Computed values

Formula & Symmetry & Case & Method & Remark & Result & experiment \\
\hline
Cu₄ZnMn₂O₈Te & C2/m, monoclinic & - & r²SCAN+U & - & compression modulus 111 GPa & - \\
B-Ta2O5 & C2/c & In on Ta's site & DD-RSH-CAM & further charges may be stable & zero-phonon line energy E_ZPL for capture of an electron by the defect with charge -1 3.47 eV; Franck-Condon shift d_FC for capture of an electron by a center of charge -1 1.83 eV; ⟨ħω⟩ (e⁻ capture, initial q = -1) 50 meV; lower limit on the Huang–Rhys factor for electron capture by a center of charge -1 36.4; classical barrier for nonradiative electron capture in the -1 charge state 0.36 eV; luminescence peak if a centre of charge -1 captures an electron radiatively 1.63 eV & - \\
Er₃Ni₆Al₂ & Im3̄m, cubic & - & r2SCAN meta-GGA & - & temperature coefficient of resistivity at 300 K 0.37 % per K; specific electrical resistance at 77 K 8.1 micro-ohm cm; electrical resistivity ρ at 300 K of a 8 nm wire oriented along the most favourable of the three axes 94 micro-ohm cm; current-weighted electron mean free path at 300 K 6.1 nm; Drude lifetime τ_D at T = 300 K 16 fs; Wiedemann–Franz estimate of κ_e at T = 300 K 13 W m-1 K-1 & - \\
ScFeAl & Amm2, orthorhombic & - & r²SCAN, from the optical spectrum & - & Drude plasma frequency 2.40 eV & - \\
Y₃C & Immm, orthorhombic & - & r²SCAN+rVV10 & - & formation energy from the elements -0.27 eV/atom & - \\
rhombohedral Ga₂O₃ (011̄2)/trigonal AlPO₄ (101̄0) interface, lattice match 2 & - & - & r²SCAN+rVV10 & - & W_sep 1.17 J m-2; minimum distance across the interface d_min 1.77 Å; interfacial dipole -1.38 eV & - \\
V₄FePt₅ & P4/mmm, tetragonal & - & r2SCAN meta-GGA & - & average net Bader charge per V atom 1.12 e; average net Bader charge per Fe atom 0.69 e; average net Bader charge per Pt atom -1.03 e & - \\
HfZrC2 & R-3m & - & PBEsol+SOC & - & Drude plasma frequency 3.2 eV; rms Fermi velocity 0.63 ×10⁶ m/s; spin-summed Fermi-level DOS 0.12 per eV per atom; total e–ph coupling constant 0.16; λ_tr 0.18; phonon energy at 50% of the integrated transport EPC strength λ_tr 58 meV & - \\
MgCoCuO₃ & Pmn2₁, orthorhombic & - & BEEF-vdW & - & average DOS within approximately ±0.4 eV of the Fermi level 0.717 states/eV per atom; largest atomic spin magnetic moment 1.733 Bohr magnetons & - \\
Er₂MgSe₄ spinel & - & - & r²SCAN+rVV10 shifted to the HSE06 gap & 4f levels left out & zero-frequency electronic refractive index 2.40; electronic part of the relative permittivity (ε_el) 5.74; refractive index at 589 nm 2.56; energy at which direct absorption first reaches 1 per micrometre 3.09 eV; calculated optical absorption onset relative to E_g 0.91 eV; energy at which direct absorption first reaches 10 per micrometre 3.52 eV & - \\
ordered In₀.₅Al₀.₅S & C2/m, monoclinic & - & r²SCAN+rVV10 & - & second-order elastic constant C44 9.4 GPa; second-order elastic constant C55 17.5 GPa; second-order elastic constant C66 26.2 GPa; second-order elastic constant C15 3.2 GPa; second-order elastic constant C25 -3.5 GPa; second-order elastic constant C35 0.2 GPa & - \\
Na3PS3 & P213 & - & r²SCAN shifted to the HSE06 gap & - & zero-frequency electronic refractive index 2.06; electronic part of the relative permittivity (ε_el) 4.24; refractive index at 589 nm 2.15; Abbe number (ν_d) 15; energy at which direct absorption first reaches 1 per micrometre 3.59 eV; calculated optical absorption onset relative to E_g 0.15 eV & - \\
BaCaMnSe₃ & Cmcm, orthorhombic & - & r²SCAN+rVV10 & - & 5p orbital population per Ba atom (occupied states) 6.0; mean energy of the filled barium 5p states measured from the valence band edge -12.58 eV; 3d orbital population per Mn atom (occupied states) 5.4; mean energy of the filled manganese 3d states measured from the valence band edge -2.47 eV; 4p orbital population per Se atom (occupied states) 5.3; mean energy of the filled selenium 4p states measured from the valence band edge -1.83 eV & - \\
Sc3NiC4 & Immm & - & r2SCAN meta-GGA & - & product of resistivity and electron mean free path along the least favourable axis 60.3 ×10⁻¹⁶ Ω m² & - \\
HfPdSi & Pnma, orthorhombic & - & PET-OMAD-S (machine-learned potential) & - & volume 15.8 Å³/atom & volume 16.05 Å³/atom (diffraction) \\
K0.5Ag0.5Ta0.75Nb0.25O3/LaSc0.75In0.25O3 on LaSc0.75In0.25O3(001) & - & - & a dielectric-dependent hybrid+SOC & this method failed a lab check: barrier for electrons & conduction band offset E_c(LaSc₀.₇₅In₀.₂₅O₃) − E_c(K₀.₅Ag₀.₅Ta₀.₇₅Nb₀.₂₅O₃) 2.902 eV & - \\
tetragonal Sr₂Nb₅O₉ (001)/orthorhombic SrHfO₃ (010) interface & - & - & r²SCAN+rVV10 & this method failed a lab check: work of separation & W_sep 2.86 J m-2 & - \\
chalcopyrite AgGaTe₂ (110)/tetragonal AgInSe₂ (110) interface & - & - & r²SCAN+rVV10 & - & W_sep 0.84 J m-2; closest atomic contact across the interface 2.42 Å; interfacial dipole -0.20 eV & - \\
ordered RuSe₀.₅S₁.₅ & P2₁, monoclinic & - & r2SCAN meta-GGA & - & NLO coefficient d_powder 7.10 pm/V; largest second-harmonic generation d coefficient for all-parallel polarisations 12.0 pm/V; Miller coefficient 0.003 pm/V & - \\
BeCdGe₂P₄ & I4̄, tetragonal & substitutional Pm impurity at the Cd site, in the growth regime where the defect forms most readily & r²SCAN with HSE06 band edges & - & formation energy with the Fermi level at midgap 2.58 eV & - \\
cubic CdIn₂S₄ & - & electrons & r²SCAN+SOC & - & Seebeck coefficient α for a doping density of 1e+18/cm³ at 600 K -337 μV K⁻¹; Seebeck coefficient α for a doping density of 1e+19/cm³ at 600 K -157 μV K⁻¹; Seebeck coefficient α for a doping density of 1e+20/cm³ at 600 K -54 μV K⁻¹ & - \\
KLiO & Cmce & - & Hartree-Fock & - & volume 15.0 Å³/atom & - \\
BaFeCr₂O₈ & C2/m, monoclinic & - & r²SCAN+U & - & electron mass parallel to the b-axis 1.1 m0; CB effective mass m_e* at 2° from the a* direction 1.9 m0; effective mass m_n* for electrons 2° away from the c axis 3.9 m0 & - \\
K3PuO4(OH)2·2H2O & P21/c & - & r2SCAN meta-GGA & - & G 16.2 GPa; Young's modulus 41.9 GPa; Poisson ratio (ν) 0.30; ρ_calc 3.79 g/cm^3; hydrostatic bulk modulus 33.7 GPa; universal anisotropy index A^U 0.26 & - \\